Hf4Rh4Sb3As in P-43m | HSE06 | formation energy: -1.22 eV per atom
wurtzite-derived Mg$_2$PN$_3$ | r2SCAN | formation energy: -1.12 eV per atom
tetragonal HfPt$_2$Cu in P4/mmm | LAK (remark: doubtful: it includes the strain energy of another functional's geometry) | formation energy: -0.79 eV per atom
monoclinic Mg$_2$Zn$_2$S$_2$SeTe in Pm, 2/2 superlattice | HSE06 | formation energy: -1.07 eV per atom
CuInSe2 in P3m1 | r2SCAN | formation energy: -0.49 eV per atom [lab value: CuInSe2 (I-42d): formation enthalpy = -0.52 eV/atom]
orthorhombic palladium monogermanide | BLYP | formation energy: -0.34 eV per atom
hexagonal bismuth selenide in P6$_3$mc | vdW-DF3-opt2 | formation energy: -0.38 eV per atom [lab value: Bi2Se3 (R-3m): formation enthalpy = -0.2894 eV/atom (powder, 298 K, EMF of concentration cells)]
TiTa2W in P4/mmm | SevenNet-l3i5 (machine-learned potential) | formation energy: -0.06 eV per atom
tetragonal La$_5$Ga$_3$ in I4/mcm | r2SCAN | formation energy: -0.53 eV per atom
monoclinic B2S3 in P21/c | PET-MAD (a learned potential that was trained on r2SCAN), at its own relaxed structure and not DFT's | formation energy: -0.50 eV per atom [lab value: formation enthalpy = -60.3 kcal/mol (298.15 K, crystalline)]
tetragonal Ca$_3$Ga$_2$Sn$_2$SiO$_{12}$ in I4$_1$/acd | r2SCAN | formation energy: -2.64 eV per atom
monoclinic MgCu$_2$SnTe$_3$Se in Cm | PET-OMat-S (machine-learned potential) | formation energy: -0.36 eV per atom
tetragonal ZrW$_6$Mo in P4/mmm | r2SCAN | formation energy: 0.03 eV per atom
PtZn2Ga in C2/m | r2SCAN | formation energy: -0.40 eV per atom
monoclinic TlH$_2$F$_3$ in C2/c | r2SCAN | formation energy: -1.79 eV per atom
rhombohedral Nb$_3$VS$_8$ in R-3m | r2SCAN+rVV10 | formation energy: -1.15 eV per atom
L12 scandium trialuminide | r2SCAN+rVV10 | formation energy: -0.48 eV per atom [lab value: formation enthalpy = -174 kJ/mol (L12 ordered cubic, 300 K)]
MgNi3Si2 in P63/mmc | PBEsol | formation energy: -0.55 eV per atom
Tl2Te in P-3m1 | HSE06+D3 | formation energy: -0.26 eV per atom [lab value: Tl2Te (C2/c): formation enthalpy = -19.2 kcal/mol (298 K)]
TlBaCeBr6 in P-31c | r2SCAN+U | formation energy: -2.02 eV per atom
tetragonal BaAl$_4$GeSi$_2$ in P4/mmm | HSE06 | formation energy: -0.10 eV per atom
Ba2Ir4In3Ga in P-4m2 | r2SCAN | formation energy: -0.33 eV per atom
tetragonal Li$_2$Zn$_2$InGaP$_4$ in P-4m2 | HSE06 | formation energy: -0.54 eV per atom
K3AlAs2 in P-1 | r2SCAN+rVV10 | formation energy: -0.67 eV per atom
orthorhombic W$_3$NbSi$_8$ in Cmmm | rev-vdW-DF2 (remark: doubtful: it includes the strain energy of another functional's geometry) | formation energy: -0.31 eV per atom
URh2B2C in I4/mmm, #139 | r2SCAN | formation energy: -0.56 eV per atom
monoclinic LaGaSe$_2$ in Pm | r2SCAN+rVV10 | formation energy: -1.61 eV per atom
hexagonal zinc telluride in P6$_4$22 | HSE06 (remark: doubtful: it includes the strain energy of another functional's geometry) | formation energy: -0.45 eV per atom [lab value: ZnTe (zincblende (B3), F-43m): formation enthalpy = -120 kJ/mol, or -0.624 eV/atom (298 K)]
tetragonal BaCaNb$_4$O$_{12}$ in P4/mmm | r2SCAN | formation energy: -3.01 eV per atom
monoclinic NaSn$_2$Sb$_2$ in C2/m | r2SCAN | formation energy: -0.20 eV per atom
marcasite-type MnSb2 in Pnnm | r2SCAN | formation energy: -0.11 eV per atom
trigonal CuIrTeO$_6$ in P-31c | r2SCAN | formation energy: -0.84 eV per atom